DFT results

r2SCAN gives AlB2-type TaB2 (P6/mmm) a shear modulus G of 210 GPa and a Young's modulus of 516 GPa. In the lab, it shows a shear modulus of 228 GPa (powder) and a Young's modulus of 551 GPa (powder).
PBEsol+SOC predicts that tetragonal Nb4N3 has a DOS near EF (about ±0.4 eV) of 0.404 states/eV per atom.
r2SCAN predicts that CsRbCN2 (Cm) has a nearest-neighbour bond length d(C–N) of 1.24 Å, a nearest-neighbour bond length d(Rb–C) of 3.03 Å and a nearest-neighbour bond length d(Cs–N) of 3.05 Å.
PBEsol gives MnCoAl2 (P4/mmm) an electrical resistivity along the a axis at room temperature of 10 μΩ cm and an electrical resistivity along the c axis at room temperature of 9.1 μΩ cm.
PET-OMAD-S (machine-learned potential) gives Hf4SiC2P (P-6m2) a lowest zone-centre optic mode frequency (negative when imaginary) of 76.50 cm⁻¹.
HSE06 gives Bi on Nb's site in amorphous Nb2O5 (mean over sites) (remark: this method missed its lab check; a learned potential made the glass) a vertical defect level above Ev, charge state +1 to 0 of 3.45 eV, a vertical trap depth below the conduction band edge for q = +1 → 0 of 0.87 eV, a vertical defect level above Ev, charge state -1 to 0 of 0.39 eV, a vertical trap depth below the conduction band edge for q = -1 → 0 of 3.90 eV, a vertical defect level above Ev, charge state -1 to -2 of 2.94 eV and a vertical trap depth below the conduction band edge for q = -1 → -2 of 1.37 eV.
r2SCAN gives Y2HfN3 (Immm) a total e–ph coupling constant of 0.40, a share of the total EPC constant due to the three lowest-frequency phonon branches of 21 %, a Tc of 0.57 K, an anisotropic superconducting transition temperature of 0.64 K, a superconducting transition temperature from the McMillan formula of 0.71 K and a Tc (Allen-Dynes) of 0.72 K.
r2SCAN predicts that HfZrTa2Si2 (I4mm) has an abs(CQ) for Zr of 31.0 MHz, a highest-frequency Zr NQR line of 9.29 MHz, a Vzz at the Ta nucleus of -6.17 ×10²¹ V/m², an electric field gradient asymmetry η at the tantalum nucleus of 0.76, an abs(CQ) for Ta of 473 MHz and a highest-frequency Ta NQR line of 95.1 MHz.
HSE06 gives B on P's site in Na3BP2 (P21/c) (site 4e at 0.45 0.06 0.73) a (0/-) defect level above the top of the valence band of 1.35 eV, a (0/-) defect level below the bottom of the conduction band of 1.26 eV, a (-/2-) defect level above the top of the valence band of 2.00 eV and a (-/2-) defect level below the bottom of the conduction band of 0.61 eV.
r2SCAN+rVV10 with HSE06 band edges gives I41/amd YSi2(001) on P-4m2 InGaSb2(001) [zincblende (100)] (remark: this method failed a lab check: a barrier's change between two metals on one substrate) an n-type Schottky barrier of 0.07 eV and a p-type Schottky barrier of 0.05 eV.
r2SCAN with independent particles and HSE06's gap, at 589 nm gives Cs2SnP2 (Ibam) (gap: HSE06, wavelength: 589, thickness: 500) a refractive index at 589 nm (for photon energies below the direct gap) of 2.64 and a double refraction at 589 nm (if that is longer than the direct-gap wavelength) of 0.355.
r2SCAN+D3(BJ) gives TiMoS2Te2 (P3m1) a unit-cell parameter a of 3.438 Å, a cell parameter along the c axis of 13.07 Å, a theoretical density of 5.751 g/cm^3 and a mean nearest-neighbour (NN) spacing of 2.527 Å.